optB86b-vdW predicts that HfInSe [P4/nmm, #129] has a formation energy per atom of -0.65 eV/atom. r²SCAN gives SnTe [F-43m] a formation energy per atom of 0.05 eV/atom. Measurements on SnTe (NaCl structure (B1), Fm-3m) find a formation enthalpy of -61.2 kJ/mol (298 K). r²SCAN predicts that Be₅CN₂ [R3̄m, #166] has a formation energy per atom of -0.75 eV/atom. r²SCAN predicts that tetragonal O₃RuSr [I4/mcm, #140] has a formation energy per atom of -2.05 eV/atom. GGA-PBEsol predicts that RbAuS2O8 [P-1] has a formation energy per atom of -1.31 eV/atom. r2SCAN+rVV10 predicts that Y3Se4 [C2/m] has a formation energy per atom of -2.18 eV/atom. r²SCAN predicts that YAuIn5 [P4/mmm] has a formation energy per atom of -0.37 eV/atom. r²SCAN predicts that BaSc₂Se₄ [Cmcm, #63] has a formation energy per atom of -2.09 eV/atom. r²SCAN predicts that Au₃CaSn₃ [P2₁/m, #11] has a formation energy per atom of -0.34 eV/atom. r2SCAN+rVV10 gives AgCoP [F-43m] a formation energy per atom of 0.20 eV/atom. r2SCAN+rVV10 predicts that Al₁₉O₂₄ [R3̄, #148] has a formation energy per atom of -3.00 eV/atom. optB88-vdW predicts that γ-N₄Si₃ has a formation energy per atom of -1.06 eV/atom. When it is measured, the formation enthalpy is -776 kJ/mol (powder, oxide melt drop solution calorimetry).